Experiment gives FeRh (Pm-3m) a Young's modulus of 170 GPa (measured Young's modulus). B2 FeRh (Pm3̄m) was studied in r2SCAN, where its G-modulus equals 86.3 GPa, its elastic modulus equals 229 GPa, its negative ratio of transverse to axial strain equals 0.32, its ρ equals 9.84 g/cm^3, its bulk modulus −V(∂P/∂V) equals 216 GPa and its A_U equals 0.46.
Holes in GaTiSbO6 (P42nm) was studied in r²SCAN+SOC, where its max. power factor/τ (T = 300 K) equals 5.1 ×10¹⁰ W/(m K² s), its max. power factor/τ (T = 600 K) equals 13 ×10¹⁰ W/(m K² s) and its max. power factor/τ (T = 900 K) equals 22 ×10¹⁰ W/(m K² s).
orthorhombic ZnTeO₃ (Pbca) was studied in r2SCAN, where its rms vibrational amplitude of O in the a direction at 298 K equals 0.101 Å, its r.m.s. amplitude of vibration of oxygen parallel to the b axis at 298 K equals 0.104 Å and its √⟨u_c²⟩ of O at 298 K equals 0.127 Å.
rhombohedral AgBiTe₂ (R3̄m) was studied in r2SCAN, where its net magnetization equals 0.00 μB/atom.
Within r2SCAN, AcMg2Ag (Cmcm) is found to have a density of states at the Fermi level with spin-orbit coupling of 0.55 per eV per atom.
SrZrSi2O7 (Cmcm) was studied in HSE06, where its calculated energy gap equals 6.40 eV.
Within r2SCAN, a (010)-oriented surface of monoclinic YCuZn (C2/m) (YCuZn termination above YCuZn) is found to have a work function φ of 3.74 eV.
tetragonal Ca₂PbF₆ (I4/mmm) was studied in HSE06, where its calculated lowest direct bandgap equals 6.02 eV.
Within r2SCAN, hexagonal ZrMn₆Sn₆ (P6/mmm) is found to have a G-modulus of 53.7 GPa, an elastic modulus of 128 GPa, a negative ratio of transverse to axial strain of 0.19, a ρ of 7.69 g/cm^3, a bulk modulus −V(∂P/∂V) of 69.6 GPa and an A_U of 0.05.
Within optB88-vdW, SnSiO4 (Cc) (remark: doubtful) is found to have a hole effective mass (harmonic mean over directions) of 4.248 m_e.
triclinic La₅C₂Cl₉ (P1̄) was studied in r2SCAN, where its C44 equals 15.0 GPa, its C55 equals 13.3 GPa, its C66 equals 18.7 GPa, its C14 equals 1.5 GPa, its C15 equals -1.3 GPa and its C16 equals 3.8 GPa.
Within MACE-MPA-0 (machine-learned potential), cubic La₃CaAu (Pm3̄m) is found to have a lowest zone-center optical phonon frequency (negative if imaginary) of 20.23 cm^-1.
SnHfSi2O7 (C2) was studied in MS-PBEl, where its electron effective mass m* equals 1.20 m_e.
monoclinic Hf₅O₂ (C2/c) was studied in r2SCAN, where its Hf 5d partial density of states at the Fermi level per eV per Hf atom equals 0.32 and its O 2p partial density of states at the Fermi level per eV per O atom equals 0.026.
As measured, Ho2SiO5 (P21/c) has a volume of 12.47 Å³/atom (diffraction). X1-Ho₂SiO₅ was studied in r2SCAN, where its V/N equals 12.3 A^3/atom.
tetragonal TiRhCu (I4mm) was studied in r2SCAN, where its nearest-neighbour bond length d(Ti–Rh) equals 2.59 Å and its nearest-neighbour bond length d(Ti–Cu) equals 2.63 Å.
Within r2SCAN, orthorhombic TiGe (Cmcm) is found to have an electron-phonon interaction constant λ_el-ph of 0.31, a percentage of the electron-phonon coupling constant λ from the three lowest branches of 37 %, a superconducting T_c of 0.00 K, an anisotropic T_c of 0.00 K, a renormalized Sommerfeld coefficient γ_0(1 + λ_ep) of 2.9 mJ/(K² mol of formula units) and a spin-summed density of states at the Fermi energy of 0.46 per eV per atom.
Within r²SCAN+rVV10, tetragonal CaInAs (P4/nmm) is found to have an abs(C_Q) for In of 390 MHz, a highest NQR transition frequency for In of 65.0 MHz, a zz component of the As electric-field-gradient tensor in its principal axis system of 9.80 ×10²¹ V/m², a quadrupole asymmetry parameter for arsenic of 0.00, an abs(C_Q) for As of 73.7 MHz and a highest NQR transition frequency for As of 36.8 MHz.
Within r²SCAN+U, tetragonal VWO₄ (I4₁md) is found to have a valence band effective density of states N_v at 300 K of 2.8e+20 cm⁻³, a ΔE to next VB (same spin) of 0.00 eV and an energy spacing ΔE between the α- and β-spin valence-band tops of 1.98 eV.
Within r2SCAN, monoclinic Hf₄Tl₂C₃ (C2/m) is found to have a V/N of 16.4 A^3/atom.
Within r2SCAN, orthorhombic AgRhF₇ (Pnma) is found to have an average Bader charge of Ag of 1.34 e, an average Bader charge of Rh of 2.29 e and an average Bader charge of F of -0.52 e.
the CaO₂(001)/RbN₃(101) interface, lattice match 2 was studied in r²SCAN+rVV10 with HSE06 band edges, where its valence band step from RbN₃ to CaO₂ equals -0.252 eV and its conduction band step from RbN₃ to CaO₂ equals -0.701 eV.
orthorhombic ScRh₆Ga₅ (Cmmm) was studied in r2SCAN, where its D(E_F) equals 0.31 per eV per atom.
monoclinic NdP₅ (P2₁/m) was studied in r2SCAN, where its maximum polar-mode LO frequency ω_LO equals 479 cm^-1.